Ga1 O1 Sn1 Y4 (Cmcm) by r²SCAN → electric field gradient Vzz at Ga -3.44 ×10²¹ V/m², (Vxx − Vyy)/Vzz at the Ga site 0.58, magnitude of the Ga quadrupole coupling constant 14.2 MHz, highest nuclear quadrupole resonance frequency of gallium 7.51 MHz, electric field gradient Vzz at Sn 4.41 ×10²¹ V/m², (Vxx − Vyy)/Vzz at the Sn site 0.84
Cl8 Fe2 Sr1 (C2/c) by r2SCAN+U+rVV10 → electric field gradient Vzz at Sr 3.46 ×10²¹ V/m², (Vxx − Vyy)/Vzz at the Sr site 0.93, magnitude of the Sr quadrupole coupling constant 25.5 MHz, highest nuclear quadrupole resonance frequency of strontium 3.94 MHz, electric field gradient Vzz at Fe -5.66 ×10²¹ V/m², (Vxx − Vyy)/Vzz at the Fe site 0.68
Mn2Pd3Pt3 (Pmmm) by r²SCAN → electric field gradient Vzz at Mn -0.61 ×10²¹ V/m², (Vxx − Vyy)/Vzz at the Mn site 0.43, magnitude of the Mn quadrupole coupling constant 4.85 MHz, highest nuclear quadrupole resonance frequency of manganese 1.41 MHz
CaLaMg2Sn2 (P-3m1) by r²SCAN → electric field gradient Vzz at Ca -0.99 ×10²¹ V/m², (Vxx − Vyy)/Vzz at the Ca site 0.00, magnitude of the Ca quadrupole coupling constant 0.973 MHz, highest nuclear quadrupole resonance frequency of calcium 0.208 MHz, electric field gradient Vzz at La -2.71 ×10²¹ V/m², (Vxx − Vyy)/Vzz at the La site 0.00
EuPtSb (Pnma) by r²SCAN → electric field gradient Vzz at Sb 8.92 ×10²¹ V/m², (Vxx − Vyy)/Vzz at the Sb site 0.53
Ba2Sr4Ca5 (C2/m) by r²SCAN → electric field gradient Vzz at Ba -4.68 ×10²¹ V/m², (Vxx − Vyy)/Vzz at the Ba site 0.02, magnitude of the Ba quadrupole coupling constant 26.7 MHz, highest nuclear quadrupole resonance frequency of barium 13.4 MHz
Ba2 Te6 Y3 (C2/m) by r2SCAN+rVV10 → electric field gradient Vzz at Ba -3.91 ×10²¹ V/m², (Vxx − Vyy)/Vzz at the Ba site 0.05, magnitude of the Ba quadrupole coupling constant 22.3 MHz, highest nuclear quadrupole resonance frequency of barium 11.1 MHz
Cl4 Co1 Cs1 K1 (P21/m) by r2SCAN+U+rVV10 → electric field gradient Vzz at Cs 3.24 ×10²¹ V/m², (Vxx − Vyy)/Vzz at the Cs site 0.50, magnitude of the Cs quadrupole coupling constant 0.269 MHz, highest nuclear quadrupole resonance frequency of cesium 0.056 MHz, electric field gradient Vzz at K -1.30 ×10²¹ V/m², (Vxx − Vyy)/Vzz at the K site 0.95
Au1 In1 Y2 (P4/mmm) by r²SCAN → electric field gradient Vzz at Y 0.32 ×10²¹ V/m², (Vxx − Vyy)/Vzz at the Y site 0.00, electric field gradient Vzz at In -7.82 ×10²¹ V/m², (Vxx − Vyy)/Vzz at the In site 0.00, magnitude of the In quadrupole coupling constant 146 MHz, highest nuclear quadrupole resonance frequency of indium 24.3 MHz
As1 Ba4 Bi1 O1 (Cmcm) by r2SCAN+rVV10 → electric field gradient Vzz at Bi -12.7 ×10²¹ V/m², (Vxx − Vyy)/Vzz at the Bi site 0.80, magnitude of the Bi quadrupole coupling constant 129 MHz, highest nuclear quadrupole resonance frequency of bismuth 20.4 MHz, electric field gradient Vzz at As -4.78 ×10²¹ V/m², (Vxx − Vyy)/Vzz at the As site 0.86
TiSnS4 (C2/m) by r2SCAN+rVV10 → electric field gradient Vzz at Ti 1.61 ×10²¹ V/m², (Vxx − Vyy)/Vzz at the Ti site 0.70, magnitude of the Ti quadrupole coupling constant 9.64 MHz, highest nuclear quadrupole resonance frequency of titanium 1.96 MHz, electric field gradient Vzz at Sn 5.77 ×10²¹ V/m², (Vxx − Vyy)/Vzz at the Sn site 0.09
LaY2Co6 (P6/mmm) by r²SCAN → electric field gradient Vzz at La -6.33 ×10²¹ V/m², (Vxx − Vyy)/Vzz at the La site 0.00, magnitude of the La quadrupole coupling constant 31.5 MHz, highest nuclear quadrupole resonance frequency of lanthanum 6.76 MHz, electric field gradient Vzz at Y -4.45 ×10²¹ V/m², (Vxx − Vyy)/Vzz at the Y site 0.00
Ag1 Cl3 Rb1 Tl1 (P21/m) by r2SCAN+rVV10 → electric field gradient Vzz at Ag -3.44 ×10²¹ V/m², (Vxx − Vyy)/Vzz at the Ag site 0.38
MgCu4Sn-type GdMgNi4 by r²SCAN → electric field gradient Vzz at Gd 0.00 ×10²¹ V/m², electric field gradient Vzz at Mg 0.00 ×10²¹ V/m², electric field gradient Vzz at Ni -2.16 ×10²¹ V/m², (Vxx − Vyy)/Vzz at the Ni site 0.00, magnitude of the Ni quadrupole coupling constant 8.45 MHz, highest nuclear quadrupole resonance frequency of nickel 4.23 MHz
Fe4 La3 Si4 (I-43m) by r²SCAN → electric field gradient Vzz at Si -2.74 ×10²¹ V/m², (Vxx − Vyy)/Vzz at the Si site 0.00
Ge2SiSe4 (P21/c) by r2SCAN+rVV10 → electric field gradient Vzz at Si -0.57 ×10²¹ V/m², (Vxx − Vyy)/Vzz at the Si site 0.99
Ba1 Co1 Er2 O5 (Immm) by r2SCAN+U → electric field gradient Vzz at Ba -10.2 ×10²¹ V/m², (Vxx − Vyy)/Vzz at the Ba site 0.42, magnitude of the Ba quadrupole coupling constant 58.5 MHz, highest nuclear quadrupole resonance frequency of barium 30.1 MHz, electric field gradient Vzz at Co 13.5 ×10²¹ V/m², (Vxx − Vyy)/Vzz at the Co site 0.16
As2 Rb2 S6 Zr1 (P-3) by r2SCAN+rVV10 → electric field gradient Vzz at S 15.1 ×10²¹ V/m², (Vxx − Vyy)/Vzz at the S site 0.08, magnitude of the S quadrupole coupling constant 25.3 MHz, highest nuclear quadrupole resonance frequency of sulfur 12.7 MHz
Hf1 N4 Ti5 (C2/m) by r²SCAN → electric field gradient Vzz at Hf -11.1 ×10²¹ V/m², (Vxx − Vyy)/Vzz at the Hf site 0.24, magnitude of the Hf quadrupole coupling constant 906 MHz, highest nuclear quadrupole resonance frequency of hafnium 193 MHz
Ca1 Sr2 (I4/mmm) by r²SCAN → electric field gradient Vzz at Sr -0.51 ×10²¹ V/m², (Vxx − Vyy)/Vzz at the Sr site 0.00, magnitude of the Sr quadrupole coupling constant 3.77 MHz, highest nuclear quadrupole resonance frequency of strontium 0.629 MHz, electric field gradient Vzz at Ca 0.18 ×10²¹ V/m², (Vxx − Vyy)/Vzz at the Ca site 0.00
KNO3 phase II by r²SCAN → electric field gradient Vzz at K 1.03 ×10²¹ V/m², (Vxx − Vyy)/Vzz at the K site 0.11, magnitude of the K quadrupole coupling constant 1.50 MHz, highest nuclear quadrupole resonance frequency of potassium 0.750 MHz, electric field gradient Vzz at N 0.017 ×10²¹ V/m², (Vxx − Vyy)/Vzz at the N site 0.95
Cr4 Mo3 W1 (Pmmm) by r²SCAN → electric field gradient Vzz at W -1.39 ×10²¹ V/m², (Vxx − Vyy)/Vzz at the W site 0.38
Ag1 Ga1 La3 (Cmcm) by r²SCAN → electric field gradient Vzz at Ag -2.24 ×10²¹ V/m², (Vxx − Vyy)/Vzz at the Ag site 0.39, electric field gradient Vzz at Ga -0.59 ×10²¹ V/m², (Vxx − Vyy)/Vzz at the Ga site 0.40, magnitude of the Ga quadrupole coupling constant 2.43 MHz, highest nuclear quadrupole resonance frequency of gallium 1.25 MHz
Ca13 Mg2 (P-1) by r²SCAN → electric field gradient Vzz at Mg -0.17 ×10²¹ V/m², (Vxx − Vyy)/Vzz at the Mg site 0.15, magnitude of the Mg quadrupole coupling constant 0.804 MHz, highest nuclear quadrupole resonance frequency of magnesium 0.240 MHz
Ag1 Cs1 F6 Pb1 (P312) by r²SCAN → electric field gradient Vzz at Cs -3.18 ×10²¹ V/m², (Vxx − Vyy)/Vzz at the Cs site 0.00, magnitude of the Cs quadrupole coupling constant 0.263 MHz, highest nuclear quadrupole resonance frequency of cesium 0.056 MHz, electric field gradient Vzz at Ag 3.93 ×10²¹ V/m², (Vxx − Vyy)/Vzz at the Ag site 0.00
Cr1 O8 P2 Sr1 (C2/m) by r2SCAN+U → electric field gradient Vzz at Sr -8.17 ×10²¹ V/m², (Vxx − Vyy)/Vzz at the Sr site 0.24, magnitude of the Sr quadrupole coupling constant 60.3 MHz, highest nuclear quadrupole resonance frequency of strontium 9.99 MHz, electric field gradient Vzz at Cr 6.87 ×10²¹ V/m², (Vxx − Vyy)/Vzz at the Cr site 0.69
F3 La1 (Pmmn) by r²SCAN → electric field gradient Vzz at La -7.57 ×10²¹ V/m², (Vxx − Vyy)/Vzz at the La site 0.07, magnitude of the La quadrupole coupling constant 37.7 MHz, highest nuclear quadrupole resonance frequency of lanthanum 8.08 MHz; vs observed: F3 La1 (P-3c1): field gradient asymmetry 0.82 (for La, by nuclear magnetic resonance, on a powder), quadrupole coupling 15.9 MHz (for La, for ¹³⁹La, by nuclear magnetic resonance, on a powder)
Au6 Y1 Zr1 (Pmm2) by r²SCAN → electric field gradient Vzz at Y -1.65 ×10²¹ V/m², (Vxx − Vyy)/Vzz at the Y site 0.21, electric field gradient Vzz at Zr -0.86 ×10²¹ V/m², (Vxx − Vyy)/Vzz at the Zr site 0.36, magnitude of the Zr quadrupole coupling constant 3.64 MHz, highest nuclear quadrupole resonance frequency of zirconium 1.07 MHz
Cu1 Ga1 O8 W2 (C2/c) by r²SCAN → electric field gradient Vzz at Cu -0.83 ×10²¹ V/m², (Vxx − Vyy)/Vzz at the Cu site 0.34, magnitude of the Cu quadrupole coupling constant 4.43 MHz, highest nuclear quadrupole resonance frequency of copper 2.26 MHz, electric field gradient Vzz at Ga 2.35 ×10²¹ V/m², (Vxx − Vyy)/Vzz at the Ga site 0.28
Cu3 Na3 P2 (R-3m) by r²SCAN → electric field gradient Vzz at Cu -8.85 ×10²¹ V/m², (Vxx − Vyy)/Vzz at the Cu site 0.16, magnitude of the Cu quadrupole coupling constant 47.1 MHz, highest nuclear quadrupole resonance frequency of copper 23.6 MHz, electric field gradient Vzz at P -0.60 ×10²¹ V/m², (Vxx − Vyy)/Vzz at the P site 0.00
C2 Ga1 Mg1 Ti4 (P-6m2) by r²SCAN → electric field gradient Vzz at Mg -2.22 ×10²¹ V/m², (Vxx − Vyy)/Vzz at the Mg site 0.00, magnitude of the Mg quadrupole coupling constant 10.7 MHz, highest nuclear quadrupole resonance frequency of magnesium 3.20 MHz, electric field gradient Vzz at Ga -16.0 ×10²¹ V/m², (Vxx − Vyy)/Vzz at the Ga site 0.00
YAl2Ge2 (P-3m1) by r²SCAN → electric field gradient Vzz at Y -0.82 ×10²¹ V/m², (Vxx − Vyy)/Vzz at the Y site 0.00, electric field gradient Vzz at Al -0.25 ×10²¹ V/m², (Vxx − Vyy)/Vzz at the Al site 0.00, magnitude of the Al quadrupole coupling constant 0.870 MHz, highest nuclear quadrupole resonance frequency of aluminum 0.261 MHz